hexagonal AgAuI2 [P63/mmc] (in the KAuI2 lattice) was studied in r2SCAN0, where its calculated band gap E_g equals 3.23 eV. Mo substituting for Al (Mo_{Al}) in α-Al2O3 was studied in DFT-HSE06, where its 300 K emission peak width (FWHM) for capture of a CBM electron by the +1 charge state equals 0.80 eV. Within r2SCAN+U, the (11-23) surface of LaFe3(BO3)4 [R32] (ending in O over half a plane of O, La (out of LaO), half a plane of B, half a plane of O, O, BO, half a plane of Fe, O (out of 3 O) and O, from the bulk band edges) is found to have a surface electron affinity of 3.89 eV. monoclinic Ni2Si(P2O7)2 [C2/c] was studied in r2SCAN+U, where its shortest P–O bond length equals 1.48 angstrom, its shortest Si–O bond length equals 1.60 angstrom and its shortest Ni–O bond length equals 1.97 angstrom. the monoclinic Mg2Si3O8 (110) surface [C2/m] (9.4 Å thin film) was studied in DFT-HSE06, where its surface electron affinity equals 2.38 eV. trigonal CaMg2As2(10-11) with a trigonal Ag2F(10-10) overlayer was studied in r2SCAN+rVV10, where its shortest interatomic distance across the interface equals 1.86 angstrom and its interfacial dipole equals 1.17 eV. CsHg3Br7 [C2/m] was studied in r2SCAN+rVV10, where its energy above the hull (EAH) equals 23 meV/atom, its crystal binding energy relative to isolated atoms equals 2.03 eV atom⁻¹, its ρ equals 6.03 g/cm3 and its spin-orbit-corrected formation energy per atom equals -0.810 eV atom⁻¹. A neutral vacant O site (Vac_{O}) in Aurivillius-phase Bi2W2O9 [Pbcn] (8d site (0.25, 0.01, 0.41), O-rich conditions) was studied in DFT-r2SCAN, where its defect formation energy (no ionic relaxation) equals 4.23 eV and its total magnetic moment change ΔM equals 0.0 μ_B. monoclinic Cr2(PO4)(P2O7) [C2/c] (T/K = 300) was studied in r2SCAN+U, where its ω at 50% κ_ph accumulation (100 nm grains) equals 85 cm-1 and its ω at 90% κ_ph accumulation (100 nm grains) equals 243 cm-1. orthorhombic HfTa2B4 [Immm] was studied in DFT-r2SCAN, where its Fermi-level DOS projected onto Hf 5d orbitals (per eV per Hf atom) equals 0.12, its Fermi-level DOS projected onto Ta 5d orbitals (per eV per Ta atom) equals 0.29 and its Fermi-level DOS projected onto B 2p orbitals (per eV per B atom) equals 0.047. TiTaAl6 [P4/mmm] was studied in PBEsol+DMFT at 600 K with a fixed double counting, paramagnetic, where its paramagnetic DMFT band gap equals 0.0 eV, its DFT+DMFT mass enhancement factor equals 1.09, its coefficient of the T-linear electronic heat capacity per formula unit in DMFT equals 5.2 mJ/(mol K²), its largest DMFT instantaneous on-site magnetic moment (z component) equals 1.66 μ_B and its maximum single-axis long-lived local moment of the paramagnetic phase from DMFT equals 0.15 μ_B. Within PBEsol+D3(BJ), rhombohedral CuTePSe [R3m] (remark: doubtful: the gap is so narrow that the bands may be crossed or inverted) is found to have a calculated band gap E_g of 0.07 eV. LaRuGe2 [Pnma] was studied in DFT-r2SCAN, where its Fermi-level DOS projected onto La 5d orbitals (per eV per La atom) equals 0.43, its Fermi-level DOS projected onto La 4f orbitals (per eV per La atom) equals 0.086, its Fermi-level DOS projected onto Ru 4d orbitals (per eV per Ru atom) equals 0.76, its Fermi-level DOS projected onto Ge 4s orbitals (per eV per Ge atom) equals 0.027 and its Fermi-level DOS projected onto Ge 4p orbitals (per eV per Ge atom) equals 0.24. the hexagonal ScMnSi (11-20) surface [P-62m] (outermost layer 2 Mn, subsurface 3 Si and, on the other side, outermost layer Mn, subsurface 2 Sc) was studied in DFT-r2SCAN, where its γ_avg equals 1.71 J m-2 and its mean direction-averaged surface stress (tensile positive) equals 0.3 N/m. Within PET-OMat-S (machine-learned potential), cubic MgAg4Sn [F-43m] (remark: without LO-TO splitting) is found to have a maximum zone-center phonon frequency (no LO-TO splitting) of 238 cm-1. Within DFT-PBEsol, trigonal WMo5 [P-3m1] is found to have a calculated band gap E_g of 0.00 eV. SrO2 [I4/mmm] (-2% uniaxial strain along [100]) was studied in DFT-PBEsol, where its volume per atom equals 13.5 Å³ per atom. Experimentally, unstrained SrO2 (I4/mmm) has a volume of 13.76 Å³/atom (diffraction). orthorhombic AgCuB2Se4 [P2221] was studied in DFT-r2SCAN, where its formation energy from the elements equals -0.14 eV atom⁻¹. Within DFT-r2SCAN, monoclinic Hf2Mo4Ga3C3 [C2/c] is found to have an EFG tensor eigenvalue V_zz for Hf of 1.85 ×10²¹ V/m², an EFG asymmetry parameter η at the Hf site of 0.65, a Hf NQCC (absolute value) of 150 MHz and a highest NQR transition frequency for Hf of 30.8 MHz. Within r2SCAN+rVV10, monoclinic Rb2Ce2USe6 [C2/m] is found to have a shortest U–Se bond length of 2.85 angstrom, a shortest Ce–Se bond length of 2.97 angstrom and a shortest Rb–Se bond length of 3.45 angstrom. Within r2SCAN+rVV10, orthorhombic MnWSiS6 [I222] is found to have a volume per atom of 25.2 Å³ per atom. Within DFT-r2SCAN, hexagonal CuGa [P6/mmm] is found to have an EFG tensor eigenvalue V_zz for Cu of -2.77 ×10²¹ V/m², an EFG asymmetry parameter η at the Cu site of 0.39, a Cu NQCC (absolute value) of 14.7 MHz and a highest NQR transition frequency for Cu of 7.54 MHz. monoclinic Cu2Al2TeS3 [C2] (T/K = 600) was studied in DFT-r2SCAN, where its median MFP of heat-carrying phonons equals 71 nm, its median v_g (heat carriers) equals 2.8 km/s and its median τ_ph (heat carriers) equals 24 ps. Within DFT-r2SCAN, La2Zn2O5 [Pnma] is found to have an energy above the hull (EAH) of 52 meV/atom, a crystal binding energy relative to isolated atoms of 5.50 eV atom⁻¹ and a ρ of 6.49 g/cm3.